DFT results

Calculations on Rh3Sn (space group I4/mmm) (-3% biaxial strain in the (100) plane) with PBEsol yield a mean atomic volume of 14.5 Å3/atom.

Calculations on CaZn11Al (space group C2/m, No. 12) with r2SCAN yield a mean atomic volume of 15.5 Å3/atom.

Calculations on Sb2Te2S (space group R-3m, No. 166) with r2SCAN+rVV10 yield a mean atomic volume of 30.1 Å3/atom.

Calculations on YAlO3 (space group Pnma) with RPBE yield a mean atomic volume of 10.7 Å3/atom. Experiment gives YAlO3 (P63/mmc) a volume of 12.34 Å³/atom (diffraction).

With r2SCAN+rVV10, we obtain for Ba6RhS2Br3 (space group C2/m) a mean atomic volume of 35.0 Å3/atom.

With r2SCAN+U, we obtain for Li2ZnMn3O8 (space group P213, No. 198) a mean atomic volume of 9.7 Å3/atom. When Li2ZnMn3O8 (P213) is measured, the volume is 9.82 Å³/atom (diffraction).

With r2SCAN, we obtain for CsKIrF6 (space group P312, No. 149) a mean atomic volume of 22.4 Å3/atom.

With r2SCAN, we obtain for Mg4HgSe5 (space group I4/mmm) a mean atomic volume of 21.3 Å3/atom.

Calculations on Hf2PdAg (space group P4/mmm) with MACE-MPA-0 (machine-learned potential) yield a mean atomic volume of 19.1 Å3/atom.

With PBEsol, we obtain for MoSn2 (space group Fddd) a mean atomic volume of 20.4 Å3/atom.

Calculations on Ca2CrTaO6 (space group P21/m, No. 11) with r2SCAN+U yield a mean atomic volume of 11.5 Å3/atom.

With r2SCAN, we obtain for KPbInMoO6 (space group R3) a mean atomic volume of 13.3 Å3/atom.

Calculations on BaSrAg4Si2S8 (space group P222, No. 16) with r2SCAN+rVV10 yield a mean atomic volume of 22.1 Å3/atom.

Calculations on GaAl2P3 (space group Immm) with r2SCAN yield a mean atomic volume of 16.4 Å3/atom.

Calculations on ThCu2Sb2 (space group P-3m1, No. 164) ((0001)-plane biaxial strain: +1.5%) with r2SCAN yield a mean atomic volume of 24.1 Å3/atom.

With r2SCAN, we obtain for Rb2K2SeS (space group Pmn21) a mean atomic volume of 34.3 Å3/atom.

Calculations on Zr3Zn4Ga2 (space group C2/m, No. 12) with r2SCAN yield a mean atomic volume of 17.1 Å3/atom.

With PBEsol, we obtain for Hf2MnCo3 (space group R-3m, No. 166) ((0001)-plane biaxial strain: -1.5%) a mean atomic volume of 12.9 Å3/atom.

With r2SCAN, we obtain for WSi3 (space group Fddd) a mean atomic volume of 14.7 Å3/atom.

Calculations on Zr3Ti7Si6 (space group P-62m, No. 189) with r2SCAN yield a mean atomic volume of 16.5 Å3/atom.

With r2SCAN, we obtain for CsNH2 (space group P1) a mean atomic volume of 18.9 Å3/atom.

With r2SCAN, we obtain for Li3Ca2IrO6 (space group C2/m, No. 12) a mean atomic volume of 11.2 Å3/atom.

Calculations on KY(SeO4)2 (space group C2/m, No. 12) with r2SCAN yield a mean atomic volume of 17.4 Å3/atom.

With r2SCAN, we obtain for WPtAl (space group P4/nmm) a mean atomic volume of 15.2 Å3/atom.